* strontium hexafluorogermanate (SrGeF₆) (R3̄m, rhombohedral): HSE06+BSE electron–hole binding energy of the lowest direct excitonic state 2.046 eV, lowest optically allowed excitonic transition energy 7.118 eV, n_BSE(589 nm) 1.534
* sodium tetraiodoindate (NaInI₄) (P2₁/c, monoclinic), (001) facet, I termination above I and Na, from the bulk band edges: HSE06 E_vac − E_CBM 3.59 eV
* I4/mcm Ta5Si3(110) on Cmc21 Cs2S3(110): r2SCAN+rVV10 minimum interfacial distance 2.40 Å, interface dipole potential 1.21 eV
* La₄AuGa₁₂ (Im3̄m, cubic): r2SCAN density of states at the Fermi level with spin-orbit coupling 0.33 per eV per atom
* NaMg3(HAsO4)2(AsO4) (C2/c): r2SCANh high-frequency dielectric constant 2.75, frequency of the softest optical mode at the Brillouin-zone center 51 cm^-1, wavenumber of the highest vibrational mode at the Brillouin zone center with TO–LO splitting 2330 cm^-1
* Ti4Cu3Ga (R-3m): r2SCAN E_f -0.19 eV per atom
* C₁₃H₁₃BrN₂O₃ (P1̄, triclinic): HSE06 calculated energy gap 5.06 eV
* CrGeON (Pmc2₁, orthorhombic): r2SCAN principal EFG component V_zz at the N site -6.12 ×10²¹ V/m², η_Q(N) 0.68, abs(C_Q) for N 3.02 MHz, N NQR frequency ν_NQR (highest line) 2.78 MHz
* In₂Ta₂O₅ (C2/m, monoclinic): r2SCAN D_calc 6.24 g/cm3, energy relative to the most stable decomposition products 213 meV atom⁻¹, E_coh per atom 6.07 eV per atom, DOS at the Fermi level 0.34 per eV per atom
* ordered Ba₀.₅Sr₁.₅Ca₂Bi₂S (Amm2, orthorhombic): HSE06 calculated minimum direct band gap 1.246 eV
* BiInS (C2/m, monoclinic): HSE06 + SOC intrinsic thermopower at 300 K with a scattering rate proportional to the density of states -566 μV K⁻¹, intrinsic thermopower at 600 K with a scattering rate proportional to the density of states -308 μV K⁻¹, intrinsic thermopower at 900 K with a scattering rate proportional to the density of states -209 μV K⁻¹
* Rb₄RhGeCl₁₂ (P4/mmm, tetragonal): r2SCAN+rVV10 NN Ge–Cl separation 2.30 Å, NN Rh–Cl separation 2.31 Å, NN Rb–Cl separation 3.43 Å
* α-ZrSi (Pnma): rVV10 a 7.052 Å, unit cell dimension b 3.814 Å, unit-cell edge length c 5.340 Å [experimental value: a = 6.968, b = 3.778, c = 5.291 Å (diffraction, on the paper's own axes)]
* BaLaAgO₃ (P2₁/m, monoclinic), free holes: HSE06 + SOC thermoelectric power (TEP) at 900 K with doping of 1e+18 per cubic centimetre 836 μV K⁻¹, thermoelectric power (TEP) at 900 K with doping of 1e+19 per cubic centimetre 638 μV K⁻¹, thermoelectric power (TEP) at 900 K with doping of 1e+20 per cubic centimetre 439 μV K⁻¹, thermoelectric power (TEP) at 900 K with doping of 1e+21 per cubic centimetre 240 μV K⁻¹
* Sc₃Mg₃IrGe₂ (P6̄2m, hexagonal): r2SCAN (remark: metallic, and in good metals electrons carry most of the heat) bulk-to-shear modulus ratio 1.57, longitudinal wave velocity 5.52 km s⁻¹, transverse sound velocity 3.23 km s⁻¹, mean sound velocity v_m 3.59 km s⁻¹, θ_D 400 K, lower limit of lattice thermal conductivity 0.93 W/m-K
* AcVO₄(010) surface (P2₁/c, monoclinic): r2SCAN+rVV10 surface energy γ 0.75 J/m2
* Cs₂Ac₂ZrSe₆ (C2/m, monoclinic), F on the Se site, crystallographic position 8j, x/a = 0.21, y/b = 0.15, z/c = 0.69: r2SCAN+rVV10 with HSE06 band edges (remark: further charges may be stable) E_ZPL (hole capture, initial charge 0) 2.32 eV, Franck–Condon shift for hole capture at charge 0 0.47 eV, average phonon energy for hole capture in charge state 0 20 meV, lower bound on the electron–phonon coupling strength (Huang–Rhys S) for hole capture at defect charge 0 23.7, classical barrier for nonradiative hole capture in charge state 0 1.78 eV, emission peak energy for radiative hole capture in charge state 0 1.84 eV
* FePd₂Au (P4/mmm, tetragonal): r2SCAN Fe-projected spin moment magnitude from a calculation with spin-orbit coupling 3.43 Bohr magnetons, Pd-projected spin moment magnitude from a calculation with spin-orbit coupling 0.28 Bohr magnetons, total spin magnetization with SOC 3.88 μB per formula unit
* C22H18CuN2O18Yb2 (P-1): r2SCAN+rVV10 E above hull 155 meV atom⁻¹, E_coh per atom 5.29 eV per atom, D_calc 2.68 g/cm3, formation energy with SOC -0.831 eV per atom
* C₆H₁₈Cl₂MnN₁₈O₄ (P3, trigonal): r2SCAN+rVV10 bulk modulus B 22 GPa
* Mg₄Ni₅Sb₄ (R3m, rhombohedral): r2SCAN free-carrier plasma energy without interband screening 4.40 eV, minimum Drude plasma frequency over polarization directions 3.40 eV, lowest plasmon energy 15.93 eV, solar energy absorption of an opaque layer 48 %, visible light transmittance of a 10 nm film 50 %, width of the hyperbolic region 0.00 eV
* FeTi₃S₆ (R3̄, rhombohedral): HSE06 calculated energy gap 0.13 eV
* Ca₆RhAu₅ (Immm, orthorhombic): r2SCAN Ca 3d contribution to N(E_F) in states per eV per Ca atom 0.60, Rh 4d contribution to N(E_F) in states per eV per Rh atom 0.31, Au 5d contribution to N(E_F) in states per eV per Au atom 0.038
* Sc₂C₃N₆ (R3̄c, rhombohedral), external pressure of 5 GPa: HSE06 ΔV/V -6.347 %
* SrLaAuSi₃ (Fmmm, orthorhombic): r2SCAN real relative permittivity (n² − k²) at 633 nm 10, ε_2 at 633 nm 17
* Cu2Cd Laves phase (P63/mmc): r2SCAN Cu 3d contribution to N(E_F) in states per eV per Cu atom 0.097, Cd 4d contribution to N(E_F) in states per eV per Cd atom 0.007
* ordered CsMg₀.₅Cd₀.₅Bi (P4̄m2, tetragonal): r2SCAN+rVV10 shifted to the HSE06 gap refractive index at 589 nm (E ⊥ c) 3.82, index of refraction for c-polarized light (589 nm) 3.59
* Ba2GaSbO (P21/m), at 300 K: r2SCAN+rVV10 a-axis lattice thermal conductivity 2.1 W/m-K, κ_lat (b axis) 3.2 W/m-K, lattice thermal conductivity κ_l in the c direction 1.9 W/m-K
* Ba₃Ru(CN)₃ (P6₃/m, hexagonal): r2SCAN principal EFG component V_zz at the Ba site 15.6 ×10²¹ V/m², η_Q(Ba) 0.26, abs(C_Q) for Ba 89.0 MHz, Ba NQR frequency ν_NQR (highest line) 45.0 MHz, principal EFG component V_zz at the Ru site 27.1 ×10²¹ V/m², η_Q(Ru) 0.00
* Tl₃CrSe₃ (P2₁/m, monoclinic): r2SCAN+rVV10 Cr-projected spin moment magnitude from a calculation with spin-orbit coupling 2.95 Bohr magnetons
* Co₂NiCu₃Sn₂ (Pm, monoclinic), -0.5% [001] uniaxial strain: PBEsol density of states N(E) averaged over approximately E_F ± 0.2 eV 0.754 states/eV per atom, spin polarization near the Fermi level -36.13 %, largest atomic spin magnetic moment 0.996 Bohr magnetons, energy difference ΔE with respect to the unstrained lattice 0.174 meV atom⁻¹, stress along the uniaxial loading direction (positive for tension) -0.756 GPa
* CaNiO3 (I4/mcm): r2SCAN+U n(Ni 3d) per atom summed over filled states 8.0, mean energy of the filled nickel 3d states measured from the Fermi level -3.78 eV, n(O 2p) per atom summed over filled states 5.0, mean energy of the filled oxygen 2p states measured from the Fermi level -2.55 eV